| Crystal | Space group | Case | Method | Result | measured |
|---|---|---|---|---|---|
| barium trisulfide | P-42₁m | - | r2SCAN+rVV10 | mean atomic volume 25 Å3/atom | BaS3 (P21212): volume = 24.16 Å³/atom (diffraction) |
| Fe₃(SO₄)₂(OH)₅·2H₂O | P1 | - | r2SCAN+U+rVV10 and HSE06 | position of the strongest infrared absorption band 1753 cm^-1; absolute infrared intensity of the most intense band 2496 km/mol; sum of IR intensities 29495 km/mol; highest LO frequency of the IR-active modes 3718 cm^-1 | - |
| thallium mercury aluminum fluoride TlHgAlF₆ | Imma | - | DFT (r2SCAN) | distance to the convex hull 4 meV/atom; E_coh 3.98 eV/atom; volumetric mass density 6.74 g/cc; SOC-corrected formation energy -2.679 eV/atom | - |
| Y6Mg23C | Fm-3m | - | DFT (r2SCAN) | distance between the nearest yttrium and carbon atoms 2.54 Å; shortest Mg–Mg bond length 2.90 Å | - |
| Hf6PtAl2 | P-62m | - | DFT (r2SCAN) | worst-axis ρ0λ 48.5 ×10⁻¹⁶ Ω m² | - |
| Cr (110) on an AlF₃ (11−20) substrate | - | - | r2SCAN+rVV10 | interface distance d_int 1.74 Å | - |
| hafnium vanadium nitride Hf₃V₄N₇ | C2/m | - | DFT (r2SCAN) | DOS near EF (about ±0.4 eV) 0.289 states/eV per atom; GH 146.9 GPa; Hill-averaged Young's modulus 370.6 GPa; Poisson's ratio νH in the Hill approximation 0.261; polycrystalline longitudinal sound velocity 6.834 km/s; transverse wave speed cT in a polycrystalline solid 3.884 km/s | - |
| sodium lithium thallium bromide Na₂LiTlBr₄ | Cmcm | - | r2SCAN+rVV10 | Vzz at the Na nucleus 0.23 ×10²¹ V/m²; EFG asymmetry (Na) 0.22; modulus of the sodium nuclear quadrupole coupling e²Qq/h 0.589 MHz; maximum sodium nuclear quadrupole resonance (NQR) frequency 0.297 MHz; Vzz at the Li nucleus 0.007 ×10²¹ V/m²; EFG asymmetry (Li) 0.37 | - |
| lanthanum platinum silicide La₂Pt₆Si | C2/m | - | DFT (r2SCAN) | Vzz at the Si nucleus -2.68 ×10²¹ V/m²; EFG asymmetry (Si) 0.24 | - |
| Zn4S2SeTe | Amm2 | - | SevenNet-0+D3(BJ) (machine-learned potential) | lowest Γ-point phonon frequency excluding acoustic modes (imaginary reported as negative) 47.97 cm^-1 | - |
| potassium aluminum telluride KAlTe₂ | I4/mcm | - | SevenNet-l3i5+D3(BJ) (machine-learned potential) | ΘD (elastic) 183.9 K | - |
| C₂₀H₂₄CuN₁₈O₈ | P-1 | neutral vacant hydrogen site (Va_H), H-rich chemical potentials, position 2i, (x, y, z) = (0.43, 0.81, 0.41) | r2SCAN+rVV10 | defect formation enthalpy ΔHf 1.7 eV | - |